mercury gallium selenide [P-42m] / HISS (remark: without LO-TO splitting) / highest-frequency Γ mode without LO–TO splitting 277 cm^-1
MgCaO2 [R-3m] / PBEsol (remark: without LO-TO splitting) / highest-frequency Γ mode without LO–TO splitting 510 cm^-1
Hg2SeTe [I-42d], on the lattice of Cd2SeTe / r²SCAN (remark: without LO-TO splitting) / highest-frequency Γ mode without LO–TO splitting 167 cm^-1
Hf6AlGa2N3 [C2/m] / PET-MAD-S 1.6 (machine-learned potential) (remark: without LO-TO splitting) / highest-frequency Γ mode without LO–TO splitting 538 cm^-1
Bi2SeS2 [Immm] / r²SCAN+rVV10 (remark: has imaginary modes; without LO-TO splitting) / highest-frequency Γ mode without LO–TO splitting 215 cm^-1
hexagonal ZrO [P-62m] / r²SCAN (remark: without LO-TO splitting) / highest-frequency Γ mode without LO–TO splitting 529 cm^-1
BiSiF7 [P21] / r²SCAN (remark: without LO-TO splitting) / highest-frequency Γ mode without LO–TO splitting 714 cm^-1
C8H18N2Te4 [C2/m] / CHGNet 0.3.0+D3(BJ) (machine-learned potential) (remark: doubtful: it relaxed to a cell whose proportions differ from the given one's by over 8%; without LO-TO splitting) / highest-frequency Γ mode without LO–TO splitting 3017 cm^-1
ordered In0.5Ga0.5Se [P3m1], shear strain of +1.5% between the [11-20] and [0001] directions / HSE06+D3 (remark: without LO-TO splitting) / highest-frequency Γ mode without LO–TO splitting 272 cm^-1
Ti3Mo2Rh [P4/mmm] / PET-OMAD-S (machine-learned potential) (remark: without LO-TO splitting) / highest-frequency Γ mode without LO–TO splitting 291 cm^-1
Ga2NSb [Pmc21], +2.4% [100] uniaxial strain / r²SCAN (remark: without LO-TO splitting) / highest-frequency Γ mode without LO–TO splitting 568 cm^-1
Cu2NiSiO4 [P2/m], +0.8% uniaxial strain along [001] / HSE06 (remark: without LO-TO splitting) / highest-frequency Γ mode without LO–TO splitting 795 cm^-1
WPd3 [I4/mmm] / PET-OMat-S (machine-learned potential) (remark: without LO-TO splitting) / highest-frequency Γ mode without LO–TO splitting 211 cm^-1
Zr4RuRh [P4/mmm] / PBEsol (remark: without LO-TO splitting) / highest-frequency Γ mode without LO–TO splitting 240 cm^-1
V3MoRu2 [P4/mmm] / PET-OMAD-S (machine-learned potential) (remark: without LO-TO splitting) / highest-frequency Γ mode without LO–TO splitting 313 cm^-1
Li5Ti4Nb5SiO25 [P1] / r²SCAN (remark: without LO-TO splitting) / highest-frequency Γ mode without LO–TO splitting 1026 cm^-1
Nb5Mo4 [P-3m1] / PBEsol (remark: without LO-TO splitting) / highest-frequency Γ mode without LO–TO splitting 249 cm^-1
HgCN2 [R-3m] / PET-OMAD-S (machine-learned potential) (remark: without LO-TO splitting) / highest-frequency Γ mode without LO–TO splitting 1969 cm^-1
La2Ir4Si4ON [P4/mmm] / MACE-MPA-0 (machine-learned potential) (remark: without LO-TO splitting) / highest-frequency Γ mode without LO–TO splitting 889 cm^-1
Sr2Pb4Te5S [C2/m], in the Sr2Sn4Te5S lattice / r²SCAN (remark: without LO-TO splitting) / highest-frequency Γ mode without LO–TO splitting 211 cm^-1
C28H16S2 [P21/c], at a pressure of 6 GPa / HSE06+D3(BJ) (remark: doubtful: the cell isn't fully relaxed; without LO-TO splitting) / highest-frequency Γ mode without LO–TO splitting 3360 cm^-1
Y2ZnIn [P4/mmm], -2.4% uniaxial strain along [001] / PBEsol (remark: without LO-TO splitting) / highest-frequency Γ mode without LO–TO splitting 162 cm^-1
benzonitrile [Pc] / r²SCAN+rVV10 (remark: without LO-TO splitting) / highest-frequency Γ mode without LO–TO splitting 3272 cm^-1
Ag3Zn2F8 [C2/m] / r²SCAN (remark: has imaginary modes; without LO-TO splitting) / highest-frequency Γ mode without LO–TO splitting 429 cm^-1
SrAg5 [F-43m] / LDA (remark: without LO-TO splitting) / highest-frequency Γ mode without LO–TO splitting 262 cm^-1
gadolinium scandate [R-3] / r²SCAN (remark: without LO-TO splitting) / highest-frequency Γ mode without LO–TO splitting 614 cm^-1 [expt.: GdScO3 (Pnma): highest zone-centre phonon = 669 cm⁻¹ (single crystal, polarized Raman scattering at room temperature)]
alpha-Ta2C [P-3m1] / r²SCAN (remark: without LO-TO splitting) / highest-frequency Γ mode without LO–TO splitting 654 cm^-1
8H-silicon carbide [P63mc], -3% [1-100] uniaxial strain / r²SCAN+D3(BJ)-ATM (remark: without LO-TO splitting) / highest-frequency Γ mode without LO–TO splitting 986 cm^-1 [expt.: unstrained SiC (3-layer polytype, F-43m): highest zone-centre phonon = 795 cm⁻¹ (Raman)]
BaB2O4 [R3c], +1% uniaxial strain along [0001] / PBEsol (remark: without LO-TO splitting) / highest-frequency Γ mode without LO–TO splitting 1518 cm^-1
orthorhombic tridymite (silica) [C2221], +2% isotropic strain within the (100) plane / PBEsol (remark: without LO-TO splitting) / highest-frequency Γ mode without LO–TO splitting 1219 cm^-1 [expt.: unstrained SiO2 (rutile (stishovite), P42/mnm): highest zone-centre phonon = 967 cm⁻¹ (Raman scattering)]
Cr3MnSn2 [P4mm] / vdW-DF2 (remark: without LO-TO splitting) / highest-frequency Γ mode without LO–TO splitting 286 cm^-1
ordered GaAs0.25Sb0.75 [Pmm2] / PBEsol (remark: without LO-TO splitting) / highest-frequency Γ mode without LO–TO splitting 240 cm^-1